DFT results

Q: What does r2SCAN+rVV10 give for copper dichloride (Cc)?
A: The magnetic moment is 0.00 μB per atom.

Task: estimate the r2SCAN+rVV10 result for Mo₂Tl₂O₇ (Cmce).
Answer: magnetic moment 0.00 μB per atom

Q: What does LDA give for ReWTe₂ (Pm)?
A: The magnetic moment is 0.00 μB per atom.

Task: estimate the r2SCAN+rVV10 result for Mg4Se3S (R3m).
Answer: magnetic moment 0.00 μB per atom

Q: What does r2SCAN+rVV10 give for Zr₂Br₃Cl (P2₁/m)?
A: The magnetic moment is 0.00 μB per atom.

Q: What does r²SCAN give for MgEu₃Si₂O₈ (C2/c)?
A: The magnetic moment is 1.50 μB per atom.

Task: estimate the HSE06+D3 result for dimercury difluoride (I4/mmm).
Answer: magnetic moment 0.00 μB per atom

Task: estimate the GGA-PBE result for AlCoCe (Cmcm).
Answer: magnetic moment 0.00 μB per atom

Task: estimate the r²SCAN result for KSi₂P₃ (P-4m2).
Answer: magnetic moment 0.00 μB per atom

Q: What does r²SCAN give for Ru₃ThB₂ (P6/mmm)?
A: The magnetic moment is 0.00 μB per atom.

Task: estimate the r²SCAN result for Li10B8C (P-6m2).
Answer: magnetic moment 0.00 μB per atom

Task: estimate the r²SCAN result for Mg₂LuSbO₆ (R3).
Answer: magnetic moment 0.00 μB per atom

Task: estimate the r²SCAN result for Zr6Au2O (P21/c).
Answer: magnetic moment 0.00 μB per atom

Q: What does r2SCAN+rVV10 give for cupric chromate (Cmcm)?
A: The magnetic moment is 0.00 μB per atom.

Task: estimate the r²SCAN result for hexagonal GaPtMn (P6₃/mmc).
Answer: magnetic moment 1.36 μB per atom
Measurements on it find a net moment of 1.1 μB/atom (saturated by a field of about 0.5 T along c, from 2 to 50 K, by magnetometry, on a single crystal).

Q: What does GGA-PBE give for antimonic oxide (C2/c)?
A: The magnetic moment is 0.00 μB per atom.